Simulation summary

r²SCAN gives rhombohedral Sc<sub>2</sub>In<sub>2</sub>AlN<sub>5</sub> (R3m, No. 160) (remark: doubtful) a mean lattice thermal conductivity at 300 K of 6.444 W/(m K), a lattice thermal conductivity along the c axis at 300 K of 4.926 W/(m K) and a mean lattice thermal conductivity at 300 K with a single isotope of each element of 6.450 W/(m K).
r²SCAN gives monoclinic Mg<sub>2</sub>Zn<sub>2</sub>SeTe<sub>3</sub> (Cm, No. 8) a lowest optical phonon at the zone centre (negative if imaginary) of 43.20 cm⁻¹, a mean electronic relative permittivity of 6.043 and a long-wavelength refractive index (mean over directions) of 2.458.
r²SCAN gives Mg2MnPd4Sb (R-3m) a states at Fermi level with spin-orbit coupling of 0.29 per eV per atom.
r²SCAN predicts that the full-Heusler Co<sub>2</sub>FeAl(1 1 0) surface (terminated by Co<sub>2</sub>FeAl over Co<sub>2</sub>FeAl) has a work function of 4.8 eV.
r²SCAN predicts that monoclinic Tl<sub>2</sub>NiI<sub>6</sub> (C2/m, No. 12) has a Curie temperature of 77 K, a mean field temperature of 96 K, a Curie Weiss temperature of 96 K and a magnon bandwidth of 196 meV.
r2SCAN on a learned potential's paths predicts that cobalt vacancy (Vac<sub>Co</sub>) diffusion in cubic MnCo<sub>7</sub> (Fm-3m, No. 225) (path: the easiest) has a migration barrier of 0.94 eV.
r2SCAN with HSE06 band edges gives an interstitial hydrogen atom in CaCl2-type PtO<sub>2</sub> (at the chemical potentials of the host's decomposition phases) (remark: further charges may be stable) a formation energy with Fermi level in mid gap of 0.52 eV.
r²SCAN predicts that monoclinic CaZn<sub>3</sub>O<sub>4</sub> (Cm, No. 8) (remark: signs depend on the cell's orientation) has a piezoelectric stress coefficient (e11) of -0.52 C/m², a piezoelectric stress coefficient (e12) of 0.42 C/m², a piezoelectric stress coefficient (e13) of 0.03 C/m², a piezoelectric stress coefficient (e15) of -0.86 C/m², a piezoelectric stress coefficient (e24) of 0.45 C/m² and a piezoelectric stress coefficient (e26) of 0.36 C/m².
r²SCAN predicts that tetragonal EuRhGe<sub>3</sub> (I4mm, No. 107) has an elastic constant (C11) of 157 GPa, an elastic constant (C12) of 55.5 GPa, an elastic constant (C13) of 70.0 GPa, an elastic constant (C33) of 161 GPa, an elastic constant (C44) of 40.8 GPa and an elastic constant (C66) of 41.7 GPa.
r2SCAN with HSE06 band edges gives substitutional molybdenum on the zinc site in wurtzite ZnO (P6<sub>3</sub>mc, No. 186) (at the chemical potential limit most favorable to the defect) (remark: further charges may be stable) a formation energy with Fermi level in mid gap of -0.10 eV.
r²SCAN predicts that cubic U<sub>2</sub>Ni<sub>21</sub>B<sub>6</sub> (Fm-3m, No. 225) has a reflectance (450 nm) of 56 %, a reflectance (550 nm) of 58 %, a reflectance (633 nm) of 58 % and a reflectance (650 nm) of 60 %.
r²SCAN gives the tetragonal Th<sub>3</sub>Si<sub>2</sub>(1 1 0) surface (P4/mbm, No. 127) (terminated by a half layer of Th over Th) a work function of 3.0 eV.
r²SCAN gives Zr6MoSb2 (P-62m) a shear modulus of 49.9 GPa, a Young's modulus of 131 GPa, a Poisson ratio of 0.31, a density of 7.43 g/cm³, a hydrostatic bulk modulus of 115 GPa and a universal anisotropy index of 0.56.
r²SCAN gives tetragonal BeSO<sub>4</sub> (I-4, No. 82) a highest phonon frequency of 1270 cm-1, a highest longitudinal phonon frequency at gamma of 1270 cm-1, a mean phonon frequency of 600 cm-1, a Debye temperature of the mean phonon frequency of 1151 K, a widest phonon gap of 236 cm-1 and a zero point energy of 111.6 meV/atom.
r²SCAN predicts that Ge and Mn on each other's sites in YMn6Ge6 (P6/mmm) (charge: 0) has an energy to exchange two nearby atoms of 2.24 eV.
r²SCAN gives Zr4TiAg (P4/mmm) a density of 6.793 g/cm³, a mean distance to the nearest neighbour of 3.040 Å, a lattice constant a of 3.160 Å, a lattice constant c of 12.74 Å and a mean distance from the Ag site to its 12 nearest neighbours of 3.075 Å.
r²SCAN gives rhombohedral LaMgCu<sub>4</sub>Al<sub>2</sub> (R-3m, No. 166) a volume of 17 Å³/atom.
LDA predicts that rhombohedral Sn<sub>4</sub>Si<sub>3</sub> (R3m, No. 160) has a computed band gap of 0.0 eV.
HSE gives orthorhombic MgGa<sub>4</sub>GeP<sub>6</sub> (C222, No. 21) a computed band gap of 1.9 eV.
r2SCAN with spin–orbit coupling gives Zr2Pd2GaSb (I-42d) a valence spin splitting of 0.00 meV, a conduction spin splitting of 0.00 meV and a conduction spin splitting coefficient α of 0.14 eV Å.
r2SCAN+rVV10 gives Sb(0001) on BN(0001) (layered boron nitride structure) (remark: this method failed its lab check) a work of separation of 0.26 J/m², a work of adhesion (at most twice the metal's surface energy) of 0.26 J/m² and a contact angle of 97 degrees.
HSE gives orthorhombic TiGe<sub>7</sub>O<sub>16</sub> (Cmmm, No. 65) a computed band gap of 3.9 eV.
r2SCAN+U gives orthorhombic Sr<sub>4</sub>MnPdO<sub>8</sub> (Cmmm, No. 65) (remark: has imaginary modes; may be too low, without LO-TO splitting) a highest phonon frequency of 771 cm-1.
r²SCAN predicts that tetragonal V<sub>4</sub>Cr<sub>3</sub>Al (P4/mmm, No. 123) (remark: metallic, and in good metals electrons carry most of the heat) has a bulk over shear modulus of 1.78, a longitudinal sound speed of 5.97 km/s, a transverse sound speed of 3.38 km/s, a mean sound speed of 3.76 km/s, a Debye temperature of 476 K and a minimum lattice thermal conductivity of 1.3 W/(m K).
r²SCAN predicts that rhombohedral VMn<sub>4</sub>Co<sub>10</sub>Ge<sub>5</sub> (R-3m, No. 166) has a mean Bader basin volume (V) of 9.2 Å³, a mean Bader basin volume (Mn) of 10.0 Å³, a mean Bader basin volume (Co) of 11.5 Å³ and a mean Bader basin volume (Ge) of 13.4 Å³.
r2SCAN+D3(BJ) gives ReMoS3Te (P3m1) (remark: without LO-TO splitting) a highest zone-center phonon of 461 cm-1.
r²SCAN gives triclinic Ge<sub>3</sub>Si<sub>13</sub> (P1, No. 1) a mean Bader basin volume (Ge) of 23.0 Å³ and a mean Bader basin volume (Si) of 20.0 Å³.
r2SCAN+rVV10 with HSE06 band edges gives SnS2 on HfNI (remark: this method failed a lab check: barrier for holes) a hole barrier from the lower sheet into the upper of 2.154 eV.
r²SCAN gives natroxalate (Na<sub>2</sub>C<sub>2</sub>O<sub>4</sub>) (remark: without LO-TO splitting) a highest zone-center phonon of 1658 cm-1. Experimentally, Na2C2O4 (P21/c) has a highest zone-centre phonon of 1643 cm⁻¹ (Raman microprobe).
r²SCAN predicts that tetragonal Mg<sub>2</sub>NiPt (I4/mmm, No. 139) has an elastic constant (C11) of 188 GPa, an elastic constant (C12) of 64.3 GPa, an elastic constant (C13) of 105 GPa, an elastic constant (C33) of 136 GPa, an elastic constant (C44) of 88.0 GPa and an elastic constant (C66) of 61.4 GPa.
GGA-PBEsol gives orthorhombic AuSn<sub>2</sub> (Pnnm, No. 58) a density of states within about 0.2 eV of the Fermi level of 0.335 states/eV per atom.
r²SCAN predicts that CeOs2Si2 (I4/mmm) has a volume of 17 Å³/atom.